[r2SCAN+rVV10 with HSE06 band edges] Ge3F8 (space group No. 14), O_F, 4e site, x = 0.02, y = 0.56, z = 0.36, in the growth limit that most favours the defect: formation energy with Fermi level at valence band top (charge 0) = 1.21 eV, formation energy with Fermi level at valence band top (charge -1) = 3.59 eV
[r2SCAN+U with the gap of HSE06, with independent particles] CoTi2O5 (space group No. 63): film's extinction coefficient k at 193 nm = 1.14, film's refractive index n at 193 nm = 2.32
[r2SCAN+U] AuCrO2 (space group No. 166): bulk modulus = 182 GPa
[hybrid DFT (HSE06)] V4CrFe (space group No. 123) (remark: without LO-TO splitting): highest zone-center phonon = 374 cm-1
[DFT (r2SCAN)] Rb4PaNp3O12 (space group C2/m): energy above hull = 43 meV/atom, cohesive energy = 5.87 eV/atom, density = 7.47 g/cm³, formation energy with spin-orbit coupling = -3.077 eV/atom
[r2SCAN+rVV10 with HSE06 band edges] AuSn(0001) on top of gadolinium niobate (010) (remark: this method failed a lab check: a barrier's change between two metals on one substrate; 4f levels left out): electron barrier = 1.07 eV, hole barrier = 4.12 eV
[DFT (r2SCAN)] CaYNi (space group Cmcm) (remark: metallic, and in good metals electrons carry most of the heat): bulk over shear modulus = 2.02, longitudinal sound speed = 4.04 km/s, transverse sound speed = 2.21 km/s, mean sound speed = 2.46 km/s, Debye temperature = 244 K, minimum lattice thermal conductivity = 0.52 W/(m K)
[r2SCAN+rVV10 shifted to the HSE06 gap] Ag2GeF8 (space group C2/m): calculated onset above band gap = 0.19 eV, onset of direct absorption at 10 per μm = 2.74 eV, direct absorption at 589 nm = 0.00 per μm, efficiency of an ideal solar cell 0.5 μm thick by direct absorption = 8.2 %
[DFT (r2SCAN)] Zn3S2Se (space group No. 160): lattice constant a = 3.874 Å, lattice constant c = 57.07 Å, density = 4.557 g/cm³, mean distance to the nearest neighbour = 2.351 Å
[DFT (r2SCAN)] LaMg2VN4 (space group Pmn21): hole Frohlich coupling = 2.30, hole polaron binding = 161 meV, hole polaron mass = 3.4 m_e, mean longitudinal polar phonon = 68 meV
[r2SCAN+rVV10 with HSE06 band edges] Ta(110) on Ti-ended PbTiO3(100) (tetragonal perovskite structure): electron barrier = 0.14 eV
[DFT (r2SCAN)] SrPd6Si6 (space group Ibam): reflectance (450 nm) = 50 %, reflectance (550 nm) = 51 %, reflectance (633 nm) = 52 %, reflectance (650 nm) = 52 %
[optB88-vdW] MnTiF6 (space group No. 225): hole mass (harmonic mean over directions) = 1.540 m_e, largest spin moment on one atom = 4.527 μB
[DFT (r2SCAN)] La4As3O4 (space group No. 38): permittivity at 633 nm (ε1) = 6.1, permittivity at 633 nm (ε2) = 4.1
[DFT (LDA)] Fe4B3 (001) (space group No. 15), slab thickness = 11.1 Å: density of states within about 0.2 eV of the Fermi level = 0.639 states/eV per atom, spin polarisation near the Fermi level = -41.63 %, largest spin moment on one atom = 2.421 μB
[DFT (r2SCAN)] Am2Hf2O7 (space group Fd-3m): electrons per atom (filled shells, O 2p) = 4.9, band centre from the valence band top (filled shells, O 2p) = -4.13 eV
[r2SCAN with HSE06 band edges] cadmium sulfide (000-1)/silver interface (remark: this method failed a lab check: a barrier's change between two contacts on one III–V crystal; this method failed a lab check: a barrier's change between two nitrides or other such compounds on Si or Ge): electron barrier = 0.257 eV, hole barrier = 1.91 eV [observed: Ag on CdS: Schottky barrier for electrons 0.56 eV (300 K, vacuum cleaved, photoresponse)]
[r2SCAN+U] InNpBr4 (space group No. 15): formation energy = -1.53 eV/atom
[SCAN] tetragonal BaTiO3 (space group No. 99): volume = 12.9 Å³/atom [observed: volume 12.81 Å³/atom (298 K, diffraction)]
[CAM-B3LYP] In3Ga5P2As6 (space group No. 160), +1.6% biaxial strain parallel to (0001), zero out-of-plane strain: calculated smallest direct gap = 2.742 eV, energy relative to the unstrained cell = 6.647 meV/atom, mean in-plane stress, positive in tension = 2.657 GPa
[r2SCAN+U] Cu3MnO6 (space group P21/c): mean Bader basin volume (Cu) = 8.6 Å³, mean Bader basin volume (Mn) = 6.5 Å³, mean Bader basin volume (O) = 10.7 Å³
[G0W0 from r2SCAN] YCo2B2C (space group No. 139), start: r²SCAN: lifetime of electrons at 2 eV by G0W0 = 6.1 fs, inelastic mean free path of electrons at 2 eV by G0W0 = 3.0 nm, lifetime of holes at 2 eV by G0W0 = 1.8 fs, inelastic mean free path of holes at 2 eV by G0W0 = 0.38 nm, inelastic mean free path of electrons at 5 eV by G0W0 = 1.4 nm
[DFT (r2SCAN)] α-quartz GeO2, v_O–F_O complex (remark: F_O–v_O(+3) may not be converged): binding energy (positive if they attract) (F_O(+1) + v_O(+2) → F_O–v_O(+3)) = -0.40 eV
[PET-OMat-S (machine-learned potential)] LaPdAuAg (space group R3m): lowest optical phonon at the zone centre (negative if imaginary) = 52.20 cm⁻¹
[hybrid DFT (HSE06)] rutile SnO2, H_i: net spin moment (charge +1) = 0 μB
[r2SCAN+U+rVV10] Pb2Cu(OH)4Cl2 (space group P4mm): energy above hull = 0.0 meV/atom, density = 5.51 g/cm³, formation energy with spin-orbit coupling = -1.141 eV/atom [observed: density 5.42 g/cm³ (diaboleite, single crystal, microbalance)]
[WC] antiperovskite Co4N, external pressure of 12 GPa: density of states within about 0.2 eV of the Fermi level = 1.313 states/eV per atom, spin polarisation near the Fermi level = -76.74 %, largest spin moment on one atom = 1.883 μB [observed: Co4N (Pm-3m): ordered moment 1.75 μB (film, for Co, 17 K, polarised neutron reflectivity at 0.5 T)]
[r2SCAN with HSE06 band edges] skutterudite IrAs3, Te_As (remark: further charges may be stable): emission width at 300 K (electron capture at charge +1) = 0.23 eV
[DFT-PBEsol] SrBa3S4 (space group No. 65): lowest optical phonon at the zone centre (negative if imaginary) = 65.77 cm⁻¹, mean electronic relative permittivity = 5.012, long-wavelength refractive index (mean over directions) = 2.239
[r2SCAN+rVV10 shifted to the HSE06 gap] KAg2Br3 (space group No. 59): onset of direct absorption at 1 per μm = 3.88 eV, calculated onset above band gap = 0.97 eV, onset of direct absorption at 10 per μm = 4.64 eV, direct absorption at 589 nm = 0.00 per μm, efficiency of an ideal solar cell 0.5 μm thick by direct absorption = 0.5 %
[r2SCAN+rVV10] Y5SnBi4 (space group No. 87): mean interband ε2 from 800 to 2500 nm = 18
[DFT (r2SCAN)] Ag2ZnIn2 (space group No. 15): interband ε2 (3 eV) = 7.0, interband ε2 (5 eV) = 1.9